revTPSS gives CsSmCdSe3 [Cmcm] (remark: 4f levels left out) a calculated smallest direct gap of 2.25 eV. In experiments on it, the band gap is 2.45 eV (single crystal, (001) face).

GW (G0W0 from r2SCAN) gives Ba2AgInO4 [No. 123] a calculated smallest direct gap of 3.51 eV, a spectral weight of the quasiparticle peak at the VBM of 0.77, a QP weight at the CBM of 0.81, a calculated E_gap with SO coupling of 3.03 eV and a calculated direct gap Eg,dir with spin-orbit coupling included of 3.46 eV.

r2SCAN+U gives CsFe3(SeO3)2F6 [No. 164] a calculated smallest direct gap of 2.82 eV.

r²SCAN gives Ca2ZnIrO6 [C2/m] a calculated smallest direct gap of 0.76 eV and a calculated E_gap with SO coupling of 0.43 eV.

r2SCAN+rVV10 gives ordered Na0.5Li0.5TlI2 [No. 10] a calculated smallest direct gap of 3.15 eV and a calculated E_gap with SO coupling of 2.14 eV.

HSE06 gives Cs3ErY2S6 [No. 12] (remark: 4f levels left out) a calculated smallest direct gap of 3.39 eV.

HSE06 gives Cm2O2(CN2) [No. 164] a calculated smallest direct gap of 4.57 eV and a calculated E_gap with SO coupling of 4.19 eV.

HSE06 gives InAl2As3 [Cc] a calculated smallest direct gap of 2.04 eV and a calculated E_gap with SO coupling of 1.95 eV.

HSE06 predicts that ReSeS [No. 2] has a calculated smallest direct gap of 1.64 eV, a calculated E_gap with SO coupling of 1.47 eV and a calculated direct gap Eg,dir with spin-orbit coupling included of 1.48 eV. Experimentally, ReSeS (alloy, P-1) has an optical gap of 1.39 eV (exciton peak in optical absorption).

HSE06 predicts that BaGeTeO6 [P312] has a calculated smallest direct gap of 5.25 eV.

r2SCAN+rVV10 gives Fr5RbH6 [No. 12] a calculated smallest direct gap of 2.26 eV, a calculated E_gap with SO coupling of 2.25 eV and a calculated direct gap Eg,dir with spin-orbit coupling included of 2.26 eV.

HSE06 gives CrAsSe3 [No. 62] a calculated smallest direct gap of 1.07 eV.

r²SCAN predicts that HgRhTeO6 [No. 15] has a calculated smallest direct gap of 0.13 eV and a calculated E_gap with SO coupling of 0.11 eV.

HSE06 predicts that Rb2(OH)I [No. 11] has a calculated smallest direct gap of 4.58 eV, a calculated E_gap with SO coupling of 4.44 eV and a calculated direct gap Eg,dir with spin-orbit coupling included of 4.44 eV.

HSE06 gives C14H28MnN6O4S2 [No. 2] a calculated smallest direct gap of 4.85 eV.

HSE06 gives Ta2PdS6 [No. 12] a calculated smallest direct gap of 0.66 eV, a calculated E_gap with SO coupling of 0.31 eV and a calculated direct gap Eg,dir with spin-orbit coupling included of 0.67 eV. When Ta2PdS6 (C2/m) is measured, the band gap is 0.82 eV (nanostructure, 3 layers).

HSE06 gives C2H2BF3IN [No. 14] a calculated smallest direct gap of 4.03 eV, a calculated E_gap with SO coupling of 3.69 eV and a calculated direct gap Eg,dir with spin-orbit coupling included of 3.83 eV.

r2SCAN+rVV10 predicts that C10H6Br4Cl2HgN2 [No. 117] has a calculated smallest direct gap of 3.39 eV and a calculated E_gap with SO coupling of 3.17 eV.

HSE06 gives C20H12Cl2HgN2 [No. 13] a calculated smallest direct gap of 2.85 eV, a calculated E_gap with SO coupling of 2.83 eV and a calculated direct gap Eg,dir with spin-orbit coupling included of 2.85 eV.

r2SCAN+rVV10 gives C10H11BrO3 [Cc] a calculated smallest direct gap of 3.91 eV.

HSE06 gives Sr5La6Ta4O24 [No. 15] a calculated smallest direct gap of 5.09 eV, a calculated E_gap with SO coupling of 5.06 eV and a calculated direct gap Eg,dir with spin-orbit coupling included of 5.06 eV.

HSE06 predicts that Li12UN6 [No. 148] has a calculated smallest direct gap of 2.88 eV, a calculated E_gap with SO coupling of 2.52 eV and a calculated direct gap Eg,dir with spin-orbit coupling included of 2.80 eV.

r2SCAN+rVV10 gives C13H14AgF3N2O5S [No. 2] a calculated smallest direct gap of 2.82 eV.

r²SCAN gives K4P2O6·4H2O [No. 9] a calculated smallest direct gap of 5.22 eV.